{"formula": "C28H22N4O2", "sg": "P-1", "xc": "r2SCAN+rVV10", "elastic tensor component C45 [GPa]": 3.4, "elastic tensor component C46 [GPa]": -0.5, "elastic tensor component C56 [GPa]": -0.4}
{"formula": "Bi2HfMgO6", "sg": "#14", "xc": "DFT (r2SCAN)", "mean phonon frequency ⟨ω⟩ for Bi atoms [cm-1]": 97, "mean phonon frequency ⟨ω⟩ for Mg atoms [cm-1]": 299, "mean phonon frequency ⟨ω⟩ for Hf atoms [cm-1]": 153, "mean phonon frequency ⟨ω⟩ for O atoms [cm-1]": 372}
{"formula": "FeS8Ta4", "sg": "#194", "xc": "DFT (r2SCAN)", "avg. Bader vol. (Fe) [Å^3]": 10.6, "avg. Bader vol. (Ta) [Å^3]": 12.9, "avg. Bader vol. (S) [Å^3]": 21.7}
{"formula": "Al2Cr3Mn", "sg": "#99", "xc": "DFT (r2SCAN)", "G [GPa]": 84}
{"formula": "FeZn2", "sg": "#63", "xc": "DFT (r2SCAN)", "Fe–Fe nearest-neighbor distance [Å]": 2.52, "shortest Fe–Zn distance [Å]": 2.58, "Zn–Zn nearest-neighbor distance [Å]": 2.59}
{"formula": "NaBe4P3", "sg": "R-3m", "xc": "r2SCANh", "computed electronic band gap [eV]": 1.6}
{"formula": "Al2BInN3P", "sg": "#38", "xc": "hybrid DFT (HSE06)", "computed electronic band gap [eV]": 1.1}
{"formula": "AlB2-type VB2", "sg": "P6/mmm", "xc": "DFT (r2SCAN)", "E_form [eV/atom]": -0.8, "measured": "formation enthalpy -203.8 kJ/mol (298.15 K)"}
{"formula": "Y3NiN", "sg": "Cmcm", "xc": "DFT (r2SCAN)", "shortest Y–N distance [Å]": 2.44, "shortest Y–Ni distance [Å]": 2.78}
{"formula": "chalcocyanite (copper sulfate)", "xc": "r2SCAN+U", "E_form [eV/atom]": -1.3, "measured": "formation enthalpy -771.1 kJ/mol, or -1.332 eV/atom (powder, 298.15 K, calorimetry)"}
{"formula": "CuMn2Rh9", "sg": "#123", "xc": "DFT (r2SCAN)", "average net Bader charge per Mn atom [e]": 0.92, "average net Bader charge per Rh atom [e]": -0.23, "average net Bader charge per Cu atom [e]": 0.27}
{"formula": "KLuS2 (potassium lutetium sulfide)", "sg": "#194", "xc": "hybrid DFT (HSE06)", "computed electronic band gap [eV]": 3.3, "measured": "KLuS2 (R-3m): optical gap 4.03 eV (at room temperature, by photoluminescence excitation, on Eu-doped single-crystalline platelets)"}
{"formula": "Pt2CuGe", "sg": "Fmmm", "xc": "DFT (r2SCAN)", "ε_1 at 633 nm": 1.6, "ε_2 at 633 nm": 20}
{"formula": "P63/mmc Ru(10-10) on F-43m GaP(100)", "xc": "r2SCAN+rVV10", "remark": "this method failed a lab check: work of separation", "interfacial work of separation [J m-2]": 3.43}
{"formula": "Ba2ErBiO6", "sg": "C2/m", "case": "Nb on Bi's site", "xc": "r2SCAN, against HSE06's band edges", "remark": "4f levels left out", "donor ionization energy [eV]": 2.95, "acceptor transition level relative to the valence band maximum [eV]": 3.26, "distance of the deepest charge transition level from the closer band edge [eV]": 0.71}
{"formula": "GaGePtSc", "sg": "#38", "xc": "DFT (r2SCAN)", "number of electrons in occupied 3d states per Sc atom": 1.9, "normalized first moment of the occupied Sc 3d projected density of states about E_F [eV]": -2.66, "number of electrons in occupied 5d states per Pt atom": 8.9, "normalized first moment of the occupied Pt 5d projected density of states about E_F [eV]": -4.55, "number of electrons in occupied 4s states per Ga atom": 1.1, "normalized first moment of the occupied Ga 4s projected density of states about E_F [eV]": -7.71}